Calculated properties

r²SCAN run on atacamite (dicopper chloride trihydroxide) finished: enthalpy of formation = -0.92 eV/atom [measured: formation enthalpy -396.2 kcal/mol for Cu4Cl2(OH)6, or -0.9545 eV/atom (atacamite)]
RPA@r2SCAN run on RuNi (space group P-3m1) finished: enthalpy of formation = 0.11 eV/atom
PBEsol run on hexagonal AlPdLa (space group P-6m2) finished: enthalpy of formation = -0.69 eV/atom
PET-OMat-S (machine-learned potential) run on tetragonal Ga2Ru (space group P4/mmm) finished: enthalpy of formation = -0.30 eV/atom [measured: Ga2Ru (Fddd): formation enthalpy -123 kJ/mol (by direct synthesis calorimetry)]
r2SCAN+rVV10 run on orthorhombic Zn4Ba3 (space group Cmcm) finished: enthalpy of formation = -0.17 eV/atom
PBEsol run on trigonal HgPbSeTe (space group P3m1) finished: enthalpy of formation = -0.15 eV/atom
PBEsol run on rhombohedral Hg6CdS7 (space group R3m) finished: enthalpy of formation = -0.26 eV/atom
r²SCAN run on monoclinic Nb2FeNiLaCa2SrO12 (space group Cc) finished: enthalpy of formation = -2.88 eV/atom
SG4 run on orthorhombic Bi2Sc4AsTe (space group Cmmm) finished: enthalpy of formation = -1.00 eV/atom
HSE06 run on tetragonal ZrBaP2 (space group P4/nmm) (remark: doubtful: it includes the strain energy of another functional's geometry) finished: enthalpy of formation = -1.27 eV/atom
r2SCAN+SOC run on rhombohedral Ga3InP3Sb (space group R3m) finished: enthalpy of formation = -0.35 eV/atom
r²SCAN run on CoAl0.233Zr0.767 (space group Pm-3m), random alloy finished: enthalpy of formation = -0.35 eV/atom
r²SCAN run on Ca6In2ON (space group Fm-3m) finished: enthalpy of formation = -1.19 eV/atom
r2SCAN+D4 run on rhombohedral As4Se3 (tetraarsenic triselenide) (space group R-3m) finished: enthalpy of formation = -0.06 eV/atom
r2SCAN+U+rVV10 run on triclinic Ti2KBr8 (space group P-1) finished: enthalpy of formation = -1.37 eV/atom
r2SCAN+U run on RbMnCrF6 (space group P312) finished: enthalpy of formation = -3.05 eV/atom